When Li$_2$SnPbBr$_6$ (Pm, no. 6) is calculated with r2SCAN meta-GGA, the formation energy per atom is -1.35 eV atom⁻¹.

When Fe$_4$CoMn$_4$ (I4/mmm, no. 139) is calculated with r2SCAN meta-GGA, the formation energy per atom is 0.60 eV atom⁻¹.

We ran revTPSS on L12 ScAl$_3$ (Pm$\bar{3}$m, no. 221) and found that its formation energy per atom is -0.47 eV atom⁻¹. In experiments on ScAl3 (Pm-3m), the formation enthalpy is -0.451 eV/atom (L12 ordered cubic, 300 K).

When HgV$_2$Te$_4$ (C2/m, no. 12) is calculated with r2SCAN+rVV10, the formation energy per atom is -0.38 eV atom⁻¹.

We ran mBEEF on Ag$_3$Sn (I4/mmm, no. 139) (remark: doubtful: it includes the strain energy of another functional's geometry) and found that its formation energy per atom is -0.02 eV atom⁻¹. Measurements on Ag3Sn (Pmmn) find a formation enthalpy of -18.76 kJ/mol (298.15 K, solid-state EMF at 327-427 K).

When MoNiCu$_5$ (Cm, no. 8) is calculated with GGA-PBEsol, the formation energy per atom is 0.16 eV atom⁻¹.

When MgTaAu$_2$ (I4/mmm, no. 139) is calculated with vdW-DF-cx, the formation energy per atom is -0.15 eV atom⁻¹.

When ScTiFe$_4$ (F$\bar{4}$3m, no. 216) is calculated with r2SCAN meta-GGA, the formation energy per atom is -0.21 eV atom⁻¹.